First-principles data

* LuAlO3 (space group Pnma): HSE06 hybrid DFT computed direct gap E_g^dir 7.74 eV, theoretical density 8.36 g/cm3, energy above the lowest-energy combination of other phases 15 meV atom⁻¹ [experimental value: density 8.34 g/cm³ (perovskite, single crystal)]
* monoclinic CsP4Rb4 (space group #12): HSE06 hybrid DFT computed direct gap E_g^dir 0.91 eV
* trigonal O8PuRb3V2 (space group #164): HSE06 hybrid DFT computed direct gap E_g^dir 2.48 eV
* orthorhombic BBeO4Ti (space group #62): r2SCAN meta-GGA computed direct gap E_g^dir 0.43 eV
* monoclinic BiCeNa2S4 (space group #10): r2SCAN meta-GGA computed direct gap E_g^dir 0.79 eV, computed band gap with SOC 0.25 eV
* neptunite (K0.5NaLi0.5FeTiSi4O12): HSE06 hybrid DFT computed direct gap E_g^dir 2.53 eV
* monoclinic C12H12N2S2 (space group #4): r2SCAN+rVV10 computed direct gap E_g^dir 3.04 eV
* triclinic C14H8O2N2Br2 (space group #2): HSE06 hybrid DFT computed direct gap E_g^dir 2.25 eV, computed band gap with SOC 1.47 eV
* orthorhombic AsBiSe3 (space group #62): HSE06+D3 computed direct gap E_g^dir 1.20 eV, theoretical density 7.00 g/cm3, energy above the lowest-energy combination of other phases 26 meV atom⁻¹
* orthorhombic Ba2SiTe4 (space group #62): r2SCAN+rVV10 computed direct gap E_g^dir 1.17 eV, computed band gap with SOC 1.02 eV
* cubic K2O6PuTm (space group #225): HSE06 hybrid DFT (remark: 4f levels left out) computed direct gap E_g^dir 3.14 eV
* triclinic vanadium(IV) oxide (VO2) (space group #2): HSE06 hybrid DFT computed direct gap E_g^dir 2.23 eV
* trigonal Br6InNpPb (space group #163): r2SCAN+U computed direct gap E_g^dir 2.67 eV, computed band gap with SOC 2.20 eV
* SrMoO4 (space group Cmcm): HSE06 hybrid DFT computed direct gap E_g^dir 5.45 eV, computed band gap with SOC 5.45 eV
* cubic Ba2IrO6Ta (space group #225): r2SCAN meta-GGA computed direct gap E_g^dir 1.92 eV, computed band gap with SOC 1.80 eV
* rhombohedral NpO6Te (space group #148): r2SCAN meta-GGA computed direct gap E_g^dir 1.48 eV, computed band gap with SOC 1.35 eV
* cubic tin(IV) selenide (SnSe2) (space group #227): HSE06 hybrid DFT computed direct gap E_g^dir 1.17 eV, computed band gap with SOC 0.92 eV, computed lowest direct energy gap with spin–orbit effects 1.04 eV [experimental value: SnSe2 (CdI2 type, P-3m1): smallest direct gap 1.62 eV (single crystal, 300 K, forbidden direct transitions, optical absorption edge), band gap 0.97 eV (single crystal, 300 K, indirect, forbidden transitions, optical absorption edge)]
* hexagonal CuRbTe (space group #187): HSE06 hybrid DFT computed direct gap E_g^dir 1.65 eV, computed band gap with SOC 1.36 eV, computed lowest direct energy gap with spin–orbit effects 1.49 eV
* monoclinic ordered SnSe0.75S1.25 (space group #8): HSE06 hybrid DFT computed direct gap E_g^dir 1.31 eV [experimental value: SnSe0.75S1.25 (alloy, P-3m1): optical gap 1.71 eV (300 K, piezoreflectance)]
* monoclinic As2BK2Rb (space group #15): HSE06 hybrid DFT computed direct gap E_g^dir 2.52 eV, computed band gap with SOC 2.04 eV
* AuGeAs (space group C2): r2SCAN meta-GGA computed direct gap E_g^dir 0.56 eV, computed band gap with SOC 0.27 eV
* monoclinic GaInSe3 (space group #11): HSE06 hybrid DFT computed direct gap E_g^dir 1.95 eV, computed band gap with SOC 1.87 eV
* monoclinic BGGSe (BaGa2GeSe6) (space group #15): HSE06 hybrid DFT computed direct gap E_g^dir 2.28 eV, computed band gap with SOC 2.28 eV [experimental value: BaGa2GeSe6 (alloy, R3): band gap 2.22 eV]
* monoclinic Cs3HoSc2Te6 (space group #12): HSE06 hybrid DFT (remark: 4f levels left out) computed direct gap E_g^dir 2.29 eV, computed band gap with SOC 1.36 eV, computed lowest direct energy gap with spin–orbit effects 2.00 eV